The first ionization energy is 5.38 eV for actinium, 6.31 eV for thorium, 6.19 eV for uranium, 6.27 eV for neptunium, 6.03 eV for plutonium and 5.97 eV for americium.